Calculated properties

1. Mo3Se2Te6W in No. 187, p-type carriers: r2SCAN+SOC (remark: The undoped crystal's own electrons and holes change the coefficient by 10 μV/K or more up to 10¹⁹ per cm³ at 600 K and up to 10²⁰ at 900 K, and the second set's often at heavier doping and lower temperature too. Those values, of which some even have their sign reversed, hang on the gap, and on giving electrons and holes the same relaxation time. r2SCAN usually makes a gap too narrow) Seebeck coefficient α for a doping density of 1e+18/cm³ at 600 K -51 μV/K, Seebeck coefficient α for a doping density of 1e+19/cm³ at 600 K 385 μV/K, Seebeck coefficient α for a doping density of 1e+20/cm³ at 600 K 253 μV/K, Seebeck coefficient α for a doping density of 1e+21/cm³ at 600 K 107 μV/K
2. LaMg2PtIn in I4mm: r2SCAN magnitude of e²qQ/h at the Mg site 3.94 MHz, highest Mg NQR frequency 1.11 MHz, EFG Vzz (In) -10.2 ×10²¹ V/m², asymmetry parameter η of the In EFG tensor 0.00, magnitude of e²qQ/h at the In site 190 MHz, highest In NQR frequency 31.7 MHz
3. hexagonal NTa2 in No. 162: r2SCAN, with independent particles k_film(365 nm) 2.69, 365 nm refractive index (RI) of the film 3.00
4. Mo4Nb3Ta2 in No. 164: r2SCAN bare intraband plasma frequency ħω_p 6.41 eV, minimum unscreened plasma energy over polarizations 6.07 eV, lowest plasmon energy 10.96 eV, quasi-static Q_LSPR (−ε1/ε2) at 633 nm 0.07, solar absorptance of an opaque sample 33 %, fraction of daylight transmitted by a 10-nm-thick film 17 %
5. Ag4OF in P2/m: r2SCAN ρλ along the worst axis 43.4 ×10⁻¹⁶ Ω m², current spin polarisation P 4 %
6. 1T-Se2Ta in No. 164, +1% uniaxial strain along [1-100]: r2SCAN+D3(BJ) mean lateral strain ε_lat -0.198 %
7. C6H4F4Br2N2 in No. 2, on the lattice of C6H4F4I2N2: DD-r2SCANH calculated lowest direct bandgap 7.517 eV
8. CsPuGeS4 in P-1: r2SCAN+rVV10 calculated VBM–CBM gap 0.82 eV
9. Cd5PbTe6 in No. 146: optPBE-vdW ΔEf -0.38 eV/atom
10. Co3O8Zn2 in No. 212: r2SCAN incompressibility 167 GPa
11. CrMnS4Zn in No. 74: r2SCAN local magnetic moment on Mn 3.81 μ_B, local magnetic moment on Cr 2.75 μ_B
12. CrF6Na in No. 62: r2SCAN+U Cr 3d orbital occupancy per atom 3.6, normalized first moment of the occupied Cr 3d projected density of states about the VBM -4.40 eV, F 2p orbital occupancy per atom 5.5, normalized first moment of the occupied F 2p projected density of states about the VBM -2.81 eV
13. 4H-SiC in P63mc, P on C's site next to vanadium (V, which isn't a vacancy) on Si's site: HSE06 (remark: shallow levels aren't counted) upper limit of the stable charge-state range 2 e, most negative stable charge state 0 e
14. BiTi3 (110) surface in No. 63: r2SCAN electron work function 4.00 eV
15. AuBe5-type Ni5Zr: HSE06+D3 ΔEf -0.34 eV/atom; vs measured: formation enthalpy -209.9 kJ/mol (powder, calorimetry)
16. Ba2O6SbZn in No. 166: r2SCAN shifted to the HSE06 gap calculated onset–gap separation (E_onset − E_gap) 0.09 eV, E_onset (direct absorption, α = 10/μm) 1.15 eV, α at 589 nm (direct transitions only) 11 per μm, ideal solar conversion efficiency of a 0.5 micron thick PV cell without phonon-assisted absorption 28.2 %